First-principles data

Compound, Space group, Case, experiment, Theory, Remark, Result
GaMg2Ni3, R-3m, -, -, r2SCAN, -, phonon energy ħω below which 50% of the resistivity ρ(77 K) arises 18 meV
HKO(010) surface, P2_1/c, 7.9 Å slab, -, r²SCAN+rVV10, -, surface formation energy 0.49 J/m2
SrCaZnBi2, Cmc21, electrons, -, HSE06 + SOC, -, absolute Seebeck coefficient S(T = 300 K) at doping level N = 1e+18 cm⁻³ -14 uV/K; absolute Seebeck coefficient S(T = 300 K) at doping level N = 1e+19 cm⁻³ -25 uV/K; absolute Seebeck coefficient S(T = 300 K) at doping level N = 1e+20 cm⁻³ -52 uV/K; absolute Seebeck coefficient S(T = 300 K) at doping level N = 1e+21 cm⁻³ -13 uV/K
F4PdZn, I-4, -, -, r2SCAN, -, pressure derivative of the band gap -122 meV/GPa; theoretical volume deformation potential of the band gap aV 3.16 eV; theoretical aV (lowest direct gap) 3.23 eV; bulk modulus (K) 25.8 GPa
F6PdRb2, Fm-3m, Li_i defect, -, r²SCAN with HSE06 band edges, "further charges may be stable; Its formation energy is below zero at every Fermi level, so either the crystal takes up this defect in bulk, or a competing phase that would limit it isn't listed", photoluminescence linewidth at 300 K for recombination of a valence-band hole with the defect in charge state 0 0.71 eV
fluorite-type Cl2Sr, -, -, refractive index = 1.65 (at 589 nm), HSE06+BSE, -, binding energy of the lowest Q = 0 exciton 0.753 eV; refractive index at 589 nm including excitonic effects 1.849
AlB2-type B2Ta, P6/mmm, -, volume = 8.98 Å³/atom (diffraction), PBEsol, -, cell volume per atom 9.0 Å^3/atom
LaO6RhTe, P-31c, temperature: 300 K, -, r2SCAN, -, median mean free path of heat-carrying phonons 27 nm; median heat-carrier speed 2.5 km/s; thermal-conductivity-weighted median phonon lifetime 11 ps
InPS3Se, P1, -, -, PBEsol, -, transverse elastic wave velocity in the polycrystal 1.831 km/s; elastic-constant Debye temperature TD 207.8 K
BeSe2Zn, I-42d, "Se_i defect, in the growth regime where the defect forms most readily", -, r²SCAN with HSE06 band edges, -, defect formation enthalpy with the Fermi energy at midgap 3.10 eV
Ca2Ir3Np, R-3m, -, -, r2SCAN, -, ε2 at 3 eV excluding the intraband (Drude) term 20; ε2 at 5 eV excluding the intraband (Drude) term 9.2
TiGe, Cmmm, -, -, r2SCAN, without LO-TO splitting, maximum zone-center phonon frequency (no LO-TO splitting) 292 cm^-1
AsP3Si2Zn2, C2, Si_Zn defect, -, r²SCAN with HSE06 band edges, -, photoluminescence linewidth at 300 K for recombination of a valence-band hole with the defect in charge state +1 0.32 eV
DyIr2B2, Fddd, -, -, r2SCAN, -, modulus of elasticity in shear 52.2 GPa; Young's modulus (Y) 145 GPa; Poisson's coefficient ν 0.39; crystallographic density Dx 13 g/cc; bulk modulus (K) 211 GPa; A^U 3.9
double perovskite AlO6Sr2Ta, -, "In_Sr defect, site fraction 1/8", -, MACE-MPA-0 (machine-learned potential), -, substitution energy 5.25 eV
Cd3ZnTe4, I-42m, "In on Cd's site, site 4d at 0 0.5 0.25, in the growth that favours it most", -, r²SCAN+rVV10 with HSE06 band edges, -, "E_f(q = +1, EF = E_VBM) -0.76 eV; E_f(q = 0, EF = E_VBM) 0.93 eV; E_f(q = -1, EF = E_VBM) 2.73 eV"
Cl6K2Np, C2/m, -, -, r²SCAN+rVV10, -, nearest-neighbour Np–Cl distance 2.60 Å; nearest-neighbour K–Cl distance 3.11 Å
Sb4Se3, R-3m, +1% uniaxial strain along [1-100], -, HSE06+D3(BJ), -, cell volume per atom 26.5 Å^3/atom
NiGeS3, C2/m, -, -, r²SCAN+rVV10, -, cell volume per atom 20.2 Å^3/atom
Zn2Ga2O5, R3m, -, -, r2SCAN, -, DOS effective mass md* of the conduction band 0.24 mₑ; conduction band effective density of states Nc at 300 K 2.9e+18 per cm³; energy distance from the lowest conduction band to the next 1.98 eV; mh* 2.4 mₑ; DOS effective mass m*_DOS (holes) 7.2 mₑ; effective density of states in the valence band at 300 K 4.9e+20 per cm³
As2CaGa2, R-3m, "Se_As defect, in the growth regime where the defect forms most readily", -, r²SCAN with HSE06 band edges, -, defect formation enthalpy with the Fermi energy at midgap 1.94 eV
Au2InSn, P-3m1, 2/2 SL, -, r²SCAN+D3(BJ)-ATM, -, E_f -0.22 eV atom⁻¹
Ni3Rh2Te8, C2/m, -, -, r2SCAN, -, DOS at EF with SOC 0.54 per eV per atom
GeLa6P2S3, C2/m, -, -, r²SCAN+rVV10, -, average partial charge on lanthanum by Bader partitioning 1.64 e; average partial charge on germanium by Bader partitioning -1.84 e; average partial charge on phosphorus by Bader partitioning -1.81 e; average partial charge on sulfur by Bader partitioning -1.47 e